{"formula": "geikielite (TiMgO3)", "xc": "r2SCAN", "a-axis length [angstrom]": 5.054, "cell length c [angstrom]": 13.88, "mass per unit volume [g/cm3]": 3.900, "average nearest-neighbor distance [angstrom]": 1.900, "experiment": "a = 5.054, c = 13.898 Å (ilmenite, ceramic, hexagonal setting, X-ray diffraction), density = 3.91 g/cm³ (single crystal, synthetic crystals, specific gravity)"}
{"formula": "L12 Fe3Pt", "sg": "Pm-3m", "xc": "r2SCAN", "a-axis length [angstrom]": 3.743, "mass per unit volume [g/cm3]": 11.48, "average nearest-neighbor distance [angstrom]": 2.647, "smallest first-neighbour distance of iron [angstrom]": 2.647, "longest Fe bond length in the first coordination shell [angstrom]": 2.647, "experiment": "a = 3.727 Å (Cu3Au type (L1_2))"}
{"formula": "Zn2CaN2", "sg": "P-3m1, No. 164", "xc": "r2SCAN", "a-axis length [angstrom]": 3.445, "cell length c [angstrom]": 5.976, "experiment": "a = 3.464, c = 6.01 Å (powder X-ray diffraction)"}
{"formula": "Xe", "sg": "Fm-3m", "xc": "HSE06+D3", "a-axis length [angstrom]": 6.616, "mass per unit volume [g/cm3]": 3.012, "average nearest-neighbor distance [angstrom]": 4.678, "minimum pair distance r_min around Xe sites [angstrom]": 4.678, "experiment": "a = 6.24 Å (fcc); Xe (fcc, Fm-3m): density = 3.77 g/cm³"}
{"formula": "AgHg2AlS4", "sg": "I-42m", "case": "Zn substituting for Ag, 1 in 5", "xc": "r2SCAN", "a-axis length [angstrom]": 5.782, "cell length c [angstrom]": 11.27, "average nearest-neighbor distance at the 4-coordinate dopant site [angstrom]": 2.387, "change in average atomic volume [%]": 0.043}
{"formula": "Al2GaIn5O12", "sg": "P1, No. 1", "case": "(100)-plane biaxial strain: +1%", "xc": "r2SCAN", "a-axis length [angstrom]": 6.033, "b lattice parameter [angstrom]": 6.179, "cell length c [angstrom]": 6.209, "mass per unit volume [g/cm3]": 6.388, "average nearest-neighbor distance [angstrom]": 1.971, "smallest first-neighbour distance of oxygen [angstrom]": 1.891}
{"formula": "AgBF5", "sg": "P4/n, No. 85", "case": "O incorporated on the F sublattice (O_F) (2-fold site), O doping level: 10%", "xc": "r2SCAN", "a-axis length [angstrom]": 6.653, "cell length c [angstrom]": 3.929, "average nearest-neighbor distance at the 2-coordinate dopant site [angstrom]": 1.964, "change in average atomic volume [%]": -1.721}
{"formula": "full-Heusler TiRu2Si", "xc": "MS2", "a-axis length [angstrom]": 5.952, "experiment": "a = 5.96 Å (L2_1, powder, XRD Rietveld refinement)"}
{"formula": "W5B21", "sg": "P6_3/m, No. 176", "xc": "SCAN", "a-axis length [angstrom]": 8.930, "cell length c [angstrom]": 6.346}
{"formula": "C4H16B5NO11", "sg": "P1", "case": "-1.5% biaxial strain in the (001) plane", "xc": "HSE06+D3", "a-axis length [angstrom]": 8.763, "b lattice parameter [angstrom]": 9.226, "cell length c [angstrom]": 9.809, "mass per unit volume [g/cm3]": 1.532, "average nearest-neighbor distance [angstrom]": 1.150, "smallest first-neighbour distance of boron [angstrom]": 1.349}
{"formula": "ZrZnInAl", "sg": "Pmmm", "case": "Mg substituting for In, 1 in 8", "xc": "r2SCAN", "a-axis length [angstrom]": 4.127, "b lattice parameter [angstrom]": 4.165, "cell length c [angstrom]": 4.258, "average nearest-neighbor distance at the 12-coordinate dopant site [angstrom]": 2.928, "change in average atomic volume [%]": -0.212}
{"formula": "KCu2NbS4", "sg": "Ama2", "xc": "HSE06", "a-axis length [angstrom]": 7.579, "b lattice parameter [angstrom]": 18.63, "cell length c [angstrom]": 5.557, "mass per unit volume [g/cm3]": 3.279, "average nearest-neighbor distance [angstrom]": 2.445, "mean nearest-neighbour (NN) distance of potassium for a coordination number of 19 [angstrom]": 3.957, "experiment": "a = 7.45, b = 18.46 Å (295 K, Weissenberg X-ray photographs, on the paper's own axes)"}
{"formula": "Cr4Sc2Ge5", "sg": "Ibam, No. 72", "xc": "PBE", "a-axis length [angstrom]": 7.763, "b lattice parameter [angstrom]": 16.51, "cell length c [angstrom]": 5.066}
{"formula": "In5GaAlP7", "sg": "R3m", "case": "-1.2% biaxial strain in the (0001) plane", "xc": "r2SCAN", "a-axis length [angstrom]": 4.036, "cell length c [angstrom]": 70.66, "mass per unit volume [g/cm3]": 4.435, "average nearest-neighbor distance [angstrom]": 2.456, "smallest first-neighbour distance of aluminum [angstrom]": 2.354, "longest Al bond length in the first coordination shell [angstrom]": 2.435}
{"formula": "PdRhLaSi2", "sg": "I-4m2, No. 119", "xc": "r2SCAN", "a-axis length [angstrom]": 4.199, "cell length c [angstrom]": 10.13, "mass per unit volume [g/cm3]": 7.523, "average nearest-neighbor distance [angstrom]": 2.613, "shortest interatomic distance d_min [angstrom]": 2.461}
{"formula": "Tl2Te3", "sg": "Cc, No. 9", "xc": "B3LYP", "remark": "it relaxed far from the starting structure", "a-axis length [angstrom]": 12.807, "b lattice parameter [angstrom]": 7.493, "cell length c [angstrom]": 11.274, "angle between the a and c axes [degrees]": 123.72}
{"formula": "WMo3Te2S2Se4", "sg": "Pm, No. 6", "xc": "r2SCAN+rVV10", "a-axis length [angstrom]": 5.750, "b lattice parameter [angstrom]": 3.328, "cell length c [angstrom]": 13.46, "mass per unit volume [g/cm3]": 7.138, "average nearest-neighbor distance [angstrom]": 2.522, "lattice angle β of the conventional cell [degrees]": 90.02}
{"formula": "MnCu4Hg5", "sg": "P4/mmm", "case": "-2.4% biaxial strain in the (001) plane", "xc": "r2SCAN", "a-axis length [angstrom]": 3.064, "cell length c [angstrom]": 17.60, "mass per unit volume [g/cm3]": 13.18, "average nearest-neighbor distance [angstrom]": 2.779, "smallest first-neighbour distance of mercury [angstrom]": 2.762, "longest Hg bond length in the first coordination shell [angstrom]": 3.831}
{"formula": "MgCdSSe", "sg": "P3m1", "xc": "r2SCAN", "a-axis length [angstrom]": 4.173, "cell length c [angstrom]": 6.816, "mass per unit volume [g/cm3]": 4.003, "average nearest-neighbor distance [angstrom]": 2.531, "smallest first-neighbour distance of magnesium [angstrom]": 2.498, "longest Mg bond length in the first coordination shell [angstrom]": 2.579}
{"formula": "CaHOF", "sg": "Pmn2_1, No. 31", "xc": "HSE06", "a-axis length [angstrom]": 3.546, "b lattice parameter [angstrom]": 5.608, "cell length c [angstrom]": 4.947, "mass per unit volume [g/cm3]": 2.569, "average nearest-neighbor distance [angstrom]": 1.536, "shortest interatomic distance d_min [angstrom]": 0.967}
{"formula": "C", "sg": "Fd-3m", "case": "+1.2% uniaxial strain along [111]", "xc": "r2SCAN", "a-axis length [angstrom]": 3.576, "mass per unit volume [g/cm3]": 3.489, "average nearest-neighbor distance [angstrom]": 1.544, "smallest first-neighbour distance of carbon [angstrom]": 1.544, "longest C bond length in the first coordination shell [angstrom]": 1.561, "average Poisson strain [%]": -0.053, "experiment": "unstrained C (diamond, Fd-3m): a = 3.56 Å (298 K), density = 3.51 g/cm³ (298 K, type I)"}
{"formula": "LiAuCa", "sg": "Imm2, No. 44", "case": "at 3 GPa", "xc": "r2SCAN", "a-axis length [angstrom]": 4.411, "b lattice parameter [angstrom]": 7.340, "cell length c [angstrom]": 7.621, "mass per unit volume [g/cm3]": 6.567, "average nearest-neighbor distance [angstrom]": 2.750, "smallest first-neighbour distance of lithium [angstrom]": 2.575}
{"formula": "WMoNb2Se8", "sg": "Pm, No. 6", "xc": "r2SCAN+D3(BJ)", "a-axis length [angstrom]": 5.860, "b lattice parameter [angstrom]": 3.384, "cell length c [angstrom]": 12.92, "mass per unit volume [g/cm3]": 7.196, "average nearest-neighbor distance [angstrom]": 2.559, "lattice angle β of the conventional cell [degrees]": 98.66}
{"formula": "TiB", "sg": "Pnma, No. 62", "xc": "revPBE", "a-axis length [angstrom]": 6.143, "b lattice parameter [angstrom]": 3.067, "cell length c [angstrom]": 4.590, "experiment": "a = 6.12, b = 3.06, c = 4.56 Å (diffraction, on the paper's own axes)"}